| Crystal | Space group | Case | Theory | Remark | Result | experiment |
|---|---|---|---|---|---|---|
| AcSAt | R-3m | - | HSE06 | - | computed band gap 3.61 eV | - |
| rhombohedral CuSiBiS | R3m | - | PBEsol | - | bulk modulus 59 GPa | - |
| cubic AlFeCo<sub>2</sub> | Fm-3m | - | r2SCAN | - | max. atomic moment 2.93 Bohr magnetons; saturation magnetisation μ_0M_s 1.29 T; magnitude of the spin polarisation P at the Fermi energy 64 % | saturation magnetisation = 1.23 T (bulk); CoFe0.5Al0.5 (Pm-3m): ordered moment = 2.68 μB (film, 10 nm, for Fe, 300 K, XMCD sum rules) |
| monoclinic C<sub>7</sub>H<sub>7</sub>ClO<sub>2</sub>S | P2<sub>1</sub>/c | - | r2SCAN+rVV10 | - | E<sub>f</sub> -0.20 eV/atom | - |
| luzonite-type Ga<sub>3</sub>InP<sub>4</sub> | - | V<sub>P</sub> | r2SCAN with HSE06 band edges | - | photoluminescence linewidth at 300 K for recombination of a conduction-band electron with the defect in charge state +1 0.36 eV | - |
| cubic potassium hydride | Pm-3m | lattice parameters set to RbH values | TASK | - | computed minimum direct band gap 6.027 eV | - |
| A15 V3Ir | Pm-3n | Zr substituting for V, 1 in 24 | N12 | doubtful: it includes the strain energy of another functional's geometry | substitutional energy 0.69 eV | - |
| RbY2CuS4 | Cmcm | - | r2SCAN | - | convex hull distance ΔE<sub>hull</sub> 0.0 meV/atom; cohesion energy 5.01 eV/atom; mass density 4.04 g/cc | - |
| Sr3Cu2Sc2O5S2 | I4/mmm | - | r2SCAN | - | minimum Sc–O interatomic distance 1.98 Å; minimum Cu–S interatomic distance 2.42 Å; minimum Sr–O interatomic distance 2.53 Å | - |
| CdGaON | Pca21 | at 300 K | r2SCAN | - | median phonon mean free path for heat conduction 120 nm; κ-weighted median phonon speed 2.5 km s⁻¹; median τ of heat-carrying phonons 46 ps | - |
| monoclinic FeSrTeO<sub>6</sub> | C2 | at 600 kelvin | r2SCAN+U | - | lattice thermal conductivity along the a axis within a single 100 nm grain 3.2 W/(m K); b-axis lattice thermal conductivity of a single 100 nm grain 3.0 W/(m K); grain-interior phonon thermal conductivity parallel to c at 100 nm grain size 1.6 W/(m K) | - |
| monoclinic Zn<sub>2</sub>PdMg<sub>8</sub> | C2/m | - | r2SCAN | - | C<sub>46</sub> 1.8 GPa | - |